{"formula": "CaCo3(CO3)4", "sg": "No. 1", "xc": "HSE06", "sizes of the largest moments within atomic spheres (Co) [μB]": 2.64}
{"formula": "cubic NiAl (110)/cubic NiSi2 (110) interface", "xc": "r2SCAN+rVV10", "work of separation [J/m²]": 2.51, "shortest distance across [Å]": 2.22, "contact potential [eV]": 0.13}
{"formula": "AlB3P2As2", "sg": "No. 35", "case": "at the lattice parameters of AlB3P2Sb2", "xc": "PET-OMat-S (machine-learned potential)", "lowest optical phonon at the zone centre (negative if imaginary) [cm⁻¹]": 152.3}
{"formula": "Rh3Pd2", "sg": "No. 166", "xc": "PBEsol", "density of states within about 0.2 eV of the Fermi level [states/eV per atom]": 1.472}
{"formula": "CsK2TiBr6", "sg": "No. 1", "xc": "r2SCAN+U+rVV10", "nearest neighbours (Ti–Br) [Å]": 2.60, "nearest neighbours (K–Br) [Å]": 3.18, "nearest neighbours (Cs–Br) [Å]": 3.42}
{"formula": "K3Pu(BO3)2", "sg": "C2/m", "xc": "r2SCAN+U", "magnetic moment [μB/atom]": 0.4}
{"formula": "In3Ga2Sn3", "sg": "No. 2", "xc": "r2SCAN", "interband ε2 (0.5 eV)": 137, "interband ε2 (0.75 eV)": 112, "interband ε2 (1 eV)": 88, "interband ε2 (1.25 eV)": 65, "interband ε2 (1.5 eV)": 49, "interband ε2 (2 eV)": 28}
{"formula": "Sc4CoRu3", "sg": "No. 139", "xc": "r2SCAN", "formation energy [eV/atom]": -0.5}
{"formula": "CaMoF6", "sg": "C2/m", "xc": "HSE06", "sizes of the largest moments within atomic spheres (Mo) [μB]": 1.10}
{"formula": "θ-Al2O3", "sg": "C2/m", "case": "Ga on Al's site next to N on O's site", "xc": "r2SCAN", "binding energy (positive if they attract) (Ga_Al(0) + N_O(+3) → Ga_Al–N_O(+3)) [eV]": -0.51, "binding energy (positive if they attract) (Ga_Al(0) + N_O(+1) → Ga_Al–N_O(+1)) [eV]": 0.29, "binding energy (positive if they attract) (Ga_Al(0) + N_O(0) → Ga_Al–N_O(0)) [eV]": 0.27, "binding energy (positive if they attract) (Ga_Al(0) + N_O(-1) → Ga_Al–N_O(-1)) [eV]": 0.32}
{"formula": "YB6", "sg": "Pm-3m", "expt.": "bulk modulus = 165.9 GPa (cubic CaB6-type, 300 K, synchrotron X-ray diffraction in diamond anvil cell)", "xc": "HSE06", "bulk modulus [GPa]": 181}
{"formula": "TlNiCo3O8", "sg": "C2/m", "xc": "r2SCAN+U", "field gradient Vzz (Tl) [×10²¹ V/m²]": -44.9, "field gradient's asymmetry (Tl)": 0.39, "field gradient Vzz (Ni) [×10²¹ V/m²]": 1.27, "field gradient's asymmetry (Ni)": 0.55, "quadrupole coupling size (Ni) [MHz]": 4.96, "highest NQR line (Ni) [MHz]": 2.60}
{"formula": "BaIrCuZn", "sg": "No. 160", "xc": "r2SCAN", "absorption of a small sphere in water (400 to 700 nm) [μm²/μm³]": 19, "absorption of a small sphere in water (700 to 1350 nm) [μm²/μm³]": 4.9}
{"formula": "MnRh2Al3", "sg": "No. 123", "xc": "r2SCAN", "mean Bader basin volume (Mn) [Å³]": 16.3, "mean Bader basin volume (Rh) [Å³]": 21.8, "mean Bader basin volume (Al) [Å³]": 6.8}
{"formula": "InAl3As4", "sg": "No. 215", "case": "vanadium-for-In substitution, growth conditions giving the lowest defect formation energy", "xc": "r2SCAN with HSE06 band edges", "formation energy with Fermi level in mid gap [eV]": 1.27}
{"formula": "cinnabar-type mercury selenide", "expt.": "HgSe (F-43m): volume = 27.98 Å³/atom (diffraction)", "xc": "r2SCAN+rVV10", "volume [Å³/atom]": 26}